Calculated properties

Calculations on AgIr2Sc3 in P4/mmm with r²SCAN yield a volume-normalised absorption cross-section of a small spherical particle in water over 400–700 nm of 22 μm²/μm³ and a volume-normalised absorption cross-section of a small spherical particle in water over 700–1350 nm of 5.0 μm²/μm³.
Calculations on SnZn5Ag7 in Imm2 with r²SCAN yield an imaginary part of the interband dielectric function at 0.5 eV of 128, an imaginary part of the interband dielectric function at 0.75 eV of 88, an imaginary part of the interband dielectric function at 1 eV of 63, an imaginary part of the interband dielectric function at 1.25 eV of 39, an imaginary part of the interband dielectric function at 1.5 eV of 37 and an imaginary part of the interband dielectric function at 2 eV of 26.
Calculations on TiBa2OF6 in Cc with r²SCAN yield an rms displacement u_rms of O along [100] at T = 298 K of 0.125 Å, an RMS atomic displacement (O, b axis, 298 K) of 0.111 Å, a √⟨u_c²⟩ of O at 298 K of 0.075 Å, an rms displacement u_rms of F along [100] at T = 298 K of 0.119 Å, an RMS atomic displacement (F, b axis, 298 K) of 0.118 Å and a √⟨u_c²⟩ of F at 298 K of 0.121 Å.
With r²SCAN, we obtain for Cr4MnCdS8 in F-43m a DOS effective mass m_d* of the conduction band of 0.92 m_e, an effective density of states at the conduction band edge at room temperature of 2.2e+19 per cm³, a ΔE to next CB (same spin) of 0.09 eV, a separation between E_c↑ and E_c↓ of 0.01 eV, a valence-band hole effective mass of 0.74 m_e and a m_dh* of 1.3 m_e.
With r²SCAN, we obtain for Sr2Bi2O2S3 in C2/m (at 300 K) a frequency at which the normalised accumulated lattice thermal conductivity for 100 nm crystallites reaches 50% of 62 cm⁻¹ and a frequency at which the normalised accumulated lattice thermal conductivity for 100 nm crystallites reaches 90% of 234 cm⁻¹.
Calculations on Ni5Si2 in P4/mmm with r²SCAN yield a bulk modulus B_0 of 215 GPa.
With GAM, we obtain for an Al-on-Si substitution (Al_Si) in Cu3Y2Si in Pmm2 (1 out of 4) (remark: doubtful: it relaxed to a cell whose proportions differ from the given one's by over 8%) a density of electronic states g(E) within roughly 0.4 eV on either side of the Fermi level of 0.607 states/eV per atom.
Calculations on TaCo2B in P21/c with r²SCAN yield a 11 component of the elastic stiffness tensor in Voigt notation of 534 GPa, a 12 component of the elastic stiffness tensor in Voigt notation of 126 GPa, a 13 component of the elastic stiffness tensor in Voigt notation of 165 GPa, a 22 component of the elastic stiffness tensor in Voigt notation of 458 GPa, a 23 component of the elastic stiffness tensor in Voigt notation of 179 GPa and a 33 component of the elastic stiffness tensor in Voigt notation of 469 GPa.
With r²SCAN, we obtain for Ti3GeO8 in Cmmm a magnetic moment per atom of 0.0 μB per atom.
Calculations on CsNbB2O6 in Pmn21 with r²SCAN yield a bulk modulus B_0 of 57 GPa.
Calculations on AlPtCa2O6 in P21/c with r²SCAN yield a mean ε2 over 800–2500 nm (interband only, no Drude term) of 1.4.
Calculations on La5PTe4 in I4/mmm with r²SCAN+rVV10 yield a 11 component of the elastic stiffness tensor in Voigt notation of 101 GPa, a 12 component of the elastic stiffness tensor in Voigt notation of 63.8 GPa, a 13 component of the elastic stiffness tensor in Voigt notation of 24.6 GPa, a 33 component of the elastic stiffness tensor in Voigt notation of 134 GPa, a 44 component of the elastic stiffness tensor in Voigt notation of 16.8 GPa and a 66 component of the elastic stiffness tensor in Voigt notation of 73.5 GPa.
Calculations on A15 IrTi3 in Pm-3n (+1.5% uniaxial deformation along [110]) with PBEsol yield a computed E_g of 0.0 eV. Experiment gives unstrained IrTi3 (Pm-3n) a band gap of 0 eV (a metal, no gap).
With r²SCAN, we obtain for Ag2GeSiS4 in Pmn21 an electronic contribution to the dielectric constant of 7.30, an ionic dielectric constant ε_ion of 15.2, a refractive index n of 2.70, an optical birefringence of 0.560, a sub-bandgap reflectance of 0.211 and an electronic polarisability of 28.2 Å³ per formula unit.
With r²SCAN, we obtain for Al5AuMoTa in Pmm2 a maximum first-shell Al–neighbour separation r_max of 3.019 Å.
With r²SCAN, we obtain for Y2PdAu8 in Immm an average Y Bader charge of 1.87 e, an average Pd Bader charge of 0.03 e and an average Au Bader charge of -0.47 e.
With r²SCAN+U, we obtain for V6MgO15 in P1 a ΔH_f of -2.4 eV atom⁻¹.
With QSGW with the vertex, we obtain for natrotantite (Ta4Na2O11) (geometry optimized with r2SCAN) a computed E_g of 6.3 eV. Experimentally, it has a band gap of 4.1 eV (powder, UV-vis diffuse reflectance).
With r²SCAN, we obtain for RhY3C4 in Immm an average Y Bader charge of 1.75 e, an average Rh Bader charge of -0.34 e and an average C Bader charge of -1.22 e.
Calculations on As2SSe2 in R-3m with PBE0-1/3 yield a computed lowest direct band-gap energy E_dir of 1.641 eV.
With r²SCAN with HSE06 band edges, we obtain for an Y vacancy (V_Y) in tetragonal TaYO4 in I41/a (in the growth regime where the defect forms most readily) (remark: further charges may be stable) a formation energy E_f of the defect with charge +3 for a Fermi level at the top of the valence band of 4.18 eV, a formation energy E_f of the defect with charge +2 for a Fermi level at the top of the valence band of 4.83 eV, a formation energy E_f of the defect with charge +1 for a Fermi level at the top of the valence band of 5.54 eV, a formation energy E_f of the defect with charge 0 for a Fermi level at the top of the valence band of 6.51 eV, a formation energy E_f of the defect with charge -1 for a Fermi level at the top of the valence band of 7.69 eV and a formation energy E_f of the defect with charge -2 for a Fermi level at the top of the valence band of 8.72 eV.
With r²SCAN+U+rVV10, we obtain for CdCl2-type NiCl2 in R-3m a ΔH_f of -1.0 eV atom⁻¹. Experiment gives it a formation enthalpy of -305.6 kJ/mol (298 K).
With r²SCAN, we obtain for KRh4Ga2Bi2 in P4/mmm a cell volume per atom of 21 Å³ per atom.
Calculations on C15H16AgN3O3S in P-1 with r²SCAN+rVV10 yield a nearest-neighbour bond length d(Ag–N) of 2.23 Å.
With LDA, we obtain for CH4N2S in P-421m a cell volume per atom of 11 Å³ per atom.
Calculations on a ZrMgN2(1 1 0) slab in I41/amd (14.1 Å thick film) with r²SCAN+rVV10 yield a surface energy σ of 3.0 J m⁻².
With r²SCAN, we obtain for Pb3SnCGe3 in P3m1 a lowest optical phonon frequency at Γ (imaginary shown as negative) of 25.15 cm⁻¹.
Calculations on CuRh2Mg3Y3 in P-62m with r²SCAN yield a bulk modulus B_0 of 78 GPa.
With r²SCAN+U, we obtain for Zn2V3O8 in P63mc a conduction-band effective mass of 4.50 m_e.
Calculations on Na5CuAs2 in R-3m with LDA (remark: doubtful: it includes the strain energy of another functional's geometry) yield a ΔH_f of -0.4 eV atom⁻¹.
With r²SCAN+rVV10 with HSE06 band edges, we obtain for an O-on-As substitution (O_As) in Sn2BeMgAs4 in I-4 a (+/0) charge transition level above the VBM of 0.21 eV, a (+/0) charge transition level below the CBM of 1.06 eV, a (0/−) charge transition level above the VBM of 0.46 eV and a (0/−) charge transition level below the CBM of 0.81 eV.
Calculations on K2SCl6 in Fm-3m with r²SCAN yield a ΔH_f of -1.2 eV atom⁻¹.